Calculated properties

DFT-HSE06 gives MgAm2(BO3)2 in C2/m a calculated bandgap of 1.65 eV. DFT-HSE06 predicts that TlPuTiCl6 in C2/c has a calculated bandgap of 1.66 eV. DFT-r2SCAN predicts that Li2Sr2O3 in I4/mmm has a calculated bandgap of 3.68 eV. r2SCAN+rVV10 predicts that TiSnTe6 in C2/m has a calculated bandgap of 0.46 eV. DFT-r2SCAN gives Hf4Cu11Ni in Cm a calculated bandgap of 0.00 eV. BEEF-vdW predicts that Fe2CoPt in I4/mmm has a calculated bandgap of 0.00 eV. DFT-HSE06 gives Tl2HgSiSe4 in I-42m a calculated bandgap of 1.32 eV. DFT-HSE06 predicts that ZnFe4F12 in C2/m has a calculated bandgap of 1.59 eV. DFT-HSE06 predicts that Na2BaSnS4 in I-42m has a calculated bandgap of 3.65 eV. Measurements on Na2BaSnS4 (I-42d) find a band gap of 3.27 eV (powder). DFT-HSE06 gives a (101) film of Pt4AgCu5 (about 8 Å thick ({501} on the underlying tetragonal axes), with Ru for the outermost Cu) a calculated bandgap of 0.00 eV. DFT-HSE06 gives Ag2HgGeTe4 in I-4 a calculated bandgap of 0.55 eV. r2SCAN+rVV10 predicts that C17H12N6O3S2 in C2/c has a calculated bandgap of 2.92 eV. DFT-PBEsol predicts that ScPtBi in F-43m has a calculated bandgap of 0.00 eV. DFT-HSE06 predicts that Mn2OF3 in Imma has a calculated bandgap of 1.37 eV. DFT-HSE06 gives Sr2PaN3 in C2/m a calculated bandgap of 2.36 eV. DFT-PBEsol gives Ag2CuIn2 in C2/m (+1.5% biaxial strain in the (010) plane) a calculated bandgap of 0.00 eV. MGGAC predicts that YZnAsO in R-3m has a calculated bandgap of 1.37 eV. As measured, YZnAsO (P4/nmm) has a band gap of 1.9 eV (optical). DFT-PBEsol gives SrRhGa3 in I4mm a calculated bandgap of 0.00 eV. rVV10 gives SnPbCl2I2 in P-1 a calculated bandgap of 2.12 eV. DFT-HSE06 gives ZnO (zinc monoxide) a calculated bandgap of 2.53 eV. As measured, it has a band gap of 3.2 eV (wurtzite). DFT (LDA) gives Ca7Sb3O2 in I4/mmm (on the lattice of Ca7Bi3O2) a calculated bandgap of 0.00 eV. vdW-DF2 predicts that SrPdH4 in Immm (+4.5% shear strain between [001] and [100]) has a calculated bandgap of 1.90 eV. DFT-r2SCAN predicts that MnB4 (manganese tetraboride) in Pnnm (+0.75% uniaxial strain along [001]) has a calculated bandgap of 0.00 eV. DFT-HSE06 predicts that a (0 1 0)-oriented ScInN2 surface in Pmc21 (12.2 Å film) has a calculated bandgap of 2.17 eV.